Simulation summary

r2SCAN meta-GGA gives Sc4Co2Ga5 [P2/m] a per-atom electron population of the occupied Sc(3d) states of 1.9, a mean energy of the filled scandium 3d states measured from the Fermi level of -1.90 eV, a per-atom electron population of the occupied Co(3d) states of 7.8, a mean energy of the filled cobalt 3d states measured from the Fermi level of -2.03 eV, a per-atom electron population of the occupied Ga(4s) states of 1.2 and a mean energy of the filled gallium 4s states measured from the Fermi level of -6.39 eV. HSEsol predicts that monoclinic Li4Sr2LuAlSiN6 [Cm] has an E_form of -1.09 eV atom⁻¹. r2SCAN meta-GGA predicts that monoclinic Ni4Rh3Ir [C2/m] has an elastic constant C46 of 10.5 GPa. r2SCAN meta-GGA predicts that orthorhombic Mg3Zr5 [Pmm2] has an interband contribution to ε2 at 0.5 eV of 91, an interband contribution to ε2 at 0.75 eV of 56, an interband contribution to ε2 at 1 eV of 48, an interband contribution to ε2 at 1.25 eV of 42, an interband contribution to ε2 at 1.5 eV of 32 and an interband contribution to ε2 at 2 eV of 23. r2SCAN meta-GGA gives monoclinic La2Ni2InAl [Cm] an average net Bader charge per La atom of 1.26 e, an average net Bader charge per Ni atom of -1.21 e, an average net Bader charge per In atom of -0.62 e and an average net Bader charge per Al atom of 0.53 e. r2SCAN+rVV10 predicts that amorphous Ge10In13Se61Te16 (remark: a learned potential made the glass) has an average Ge Born effective charge Z* of 2.48 e, an average In Born effective charge Z* of 2.99 e, an average Se Born effective charge Z* of -1.25 e and an average Te Born effective charge Z* of 0.82 e. HSE06 + SOC gives Al0.8125Ga0.1875As0.875P0.125/Al0.9375In0.0625As grown on GaAs(001) a conduction-band edge of Al0.9375In0.0625As above that of Al0.8125Ga0.1875As0.875P0.125 of -0.035 eV, a valence-band edge of Al0.8125Ga0.1875As0.875P0.125 above that of Al0.9375In0.0625As of -0.010 eV, a calculated bandgap of Al0.8125Ga0.1875As0.875P0.125 of 1.968 eV and a calculated bandgap of Al0.9375In0.0625As of 1.923 eV. MACE-MPA-0 (machine-learned potential) predicts that rhombohedral CsLi2As [R-3m] has an E_form of -0.60 eV atom⁻¹. r2SCAN+U gives triclinic Cu3MnV4O14 [P1] a CBM effective mass of 7.90 m₀. r2SCAN with HSE06 band edges gives interstitial hydrogen in tetragonal MgGa2SiAs4 [I-42m] (in the growth regime where the defect forms most readily) an E_form (EF at midgap) of 1.83 eV. r2SCAN+rVV10 with HSE06 band edges predicts that the cubic cadmium selenide (110)/lead selenide (110) interface has a valence-band edge of CdSe above that of PbSe of -0.982 eV. EAM (force field) predicts that fluorite-type PtAl2 (+2% strain along [111], no Poisson relaxation) has a strain energy of 1.381 meV atom⁻¹ and a σ (uniaxial, tension positive) of 1.067 GPa. HSE06 hybrid DFT predicts that trigonal HgFe2Br6Cl2 [P-3] has a calculated single-layer band gap of 2.59 eV. DFT (PBEsol) predicts that hexagonal CuCNSe [P6_3mc] (constrained to the CuCNS lattice) has a lowest zone-center optical phonon frequency (negative if imaginary) of -35.04 cm⁻¹, a direction-averaged optical dielectric constant of 5.544, a long-wavelength index of refraction (isotropic average) of 2.355 and a double refraction (ne − no) of 0.534. r2SCAN shifted to the HSE06 gap predicts that orthorhombic PoO(SeO3) [Ima2] has a long-wavelength refractive index of 2.12, an ion-clamped dielectric constant of 4.51, a n(589 nm) of 2.20, a birefringence Δn at long wavelengths of 0.124, a Δn at 589 nm of 0.149 and an Abbe's number of 21. PET-OMat-S (machine-learned potential) gives the (101) surface of Ta5Fe [P4/mmm] (9.1 Å film) a surface energy of 2.50 J m⁻². r2SCAN meta-GGA predicts that orthorhombic Ta6Mo5Co [Immm] has a K0 of 232 GPa. HSE06 hybrid DFT gives tetragonal NH4(HCl)4Cl [I4_1/a] a calculated Eg of 6.96 eV. r2SCAN+rVV10 with HSE06 band edges predicts that the cubic germanium telluride (100)/Cu2HgSiTe4 (001) interface has a valence-band edge of GeTe above that of Cu2HgSiTe4 of 0.31 eV and a conduction-band edge of GeTe above that of Cu2HgSiTe4 of -0.10 eV. DFT (PBEsol) predicts that orthorhombic Hf3Ti2C2N3(010) surface [Imm2] (film thickness 4.5 Å) (remark: doubtful) has an electronic DOS in a window of about ±0.2 eV centered on the Fermi energy of 0.353 states/eV per atom. r2SCAN meta-GGA gives rhombohedral Y2FeAl3 [R-3m] a net magnetic moment μ of 0.44 μ_B/atom. r2SCAN meta-GGA gives α-LiSiON (at T = 600 K) a frequency below which phonons contribute 50% of κL of 123 cm⁻¹ and a frequency below which phonons contribute 90% of κL of 410 cm⁻¹. r2SCAN meta-GGA predicts that hexagonal Ti6MnAs2 [P-62m] has an E_form of -0.63 eV atom⁻¹. WC predicts that trigonal RbNaIrF6 [P312] (remark: doubtful: it includes the strain energy of another functional's geometry) has an E_form of -2.14 eV atom⁻¹. r2SCAN+rVV10 shifted to the HSE06 gap gives triclinic C24H16Cu4N30 [P-1] a calculated onset energy in excess of the band gap Eg of 0.10 eV, an E_onset (direct absorption, α = 10/μm) of 2.73 eV, an absorption coefficient at 589 nm from direct transitions of 1.4 per μm and an ideal PCE at 0.5 μm absorber thickness (direct transitions only) of 19.4 %. HISS predicts that monoclinic VWGe4 [C2/m] has a lowest zone-center optical phonon frequency (negative if imaginary) of 147.9 cm⁻¹. PBEsol+DMFT gives cubic Mn3Se4 [Fd-3m] (constrained to the Ni3Se4 lattice) a long-time d-shell moment in the paramagnet (maximum over sites) of 3.456 μB and a maximum equal-time d-shell moment of 3.649 μB. In the lab, CaNi2As2 (I4/mmm) shows a plasma energy of 4.34 eV (single crystal, in the basal plane, 300 K, ab-plane reflectance). r2SCAN meta-GGA gives CaNi2As2 [I4/mmm] an unscreened Drude plasma energy of 4.79 eV, a minimum unscreened plasma energy over polarizations of 4.31 eV, a lowest plasmon energy of 2.80 eV, an energy width of the transparent range above the plasmon of 0.00 eV, an αs (opaque sample) of 46 % and a daylight transmittance of a 10 nm film of 34 %. r2SCAN meta-GGA predicts that the lithium-lithium pair (Li_Zn–Li_Zn) in sphalerite ZnSe has a metastable (-1/0) acceptor level above the valence band of -0.19 eV and a metastable (-2/-1) double acceptor level above the valence band of 0.36 eV. r2SCAN+rVV10 gives amorphous As30Ge11Si11Te48 (remark: a learned potential made the glass; this method failed its lab check; its conductivities tend to be low) a thermal conductivity at 300 K from Allen-Feldman theory of 0.128 W/mK and a thermal diffusivity α at 300 K of 0.104 mm²/s. DFT (PBEsol) predicts that rhombohedral Ir4As4Te3Se [R3] has a hole conductivity effective mass (directional harmonic mean) of 0.339 m₀, a polycrystalline shear modulus in the Voigt-Reuss-Hill approximation of 97.46 GPa, a polycrystalline Young's modulus (Hill) of 243.4 GPa, a maximum zone-centre phonon frequency ω_max of the modelled cell of 257.0 cm⁻¹, a formation energy referenced to the P213 phases of IrAsTe and IrAsSe of 18.95 meV atom⁻¹ and a Poisson's ratio (Hill) of 0.249. r2SCAN meta-GGA gives Na6WP4 [P63mc] a shear elastic modulus of 17 GPa and a modulus of elasticity of 43 GPa.